DFT results

compound & symmetry & functional & calculated spin-orbit-corrected direct band-gap energy [eV] & experiment \\
\hline
calcium lanthanum silver telluride (Ca2LaAgTe4) & P2/m, #10 & r²SCAN+rVV10 & 0.99 & - \\
RaSr2OsO6(O2) & P2/m & DFT (r2SCAN) & 0.44 & - \\
Na3Ba3BiAs2 & P-62m & r²SCAN+rVV10 & 0.94 & - \\
SrAg2SnSe2S2 & C2 & r²SCAN+rVV10 & 0.81 & - \\
cesium rubidium magnesium iodide (CsRbMgI4) & P21/m, #11 & r²SCAN+rVV10 & 4.02 & - \\
Ba2ScSbO6 & Fm-3m, #225 & DFT (r2SCAN) & 4.25 & band gap 4.2 eV (powder, diffuse reflectance) \\
cesium rubidium iodide (Cs4RbI5) & Immm, #71 & r²SCAN+rVV10 & 4.11 & - \\
SrHfSi3O9 & P-6c2, #188 & DFT (r2SCAN) & 5.58 & - \\
gold indium iodide (AuInI4) & I-4, #82 & r²SCAN+rVV10 & 1.52 & - \\
Bi2OSe2 & Ibam, #72 & r²SCAN+rVV10 & 0.82 & - \\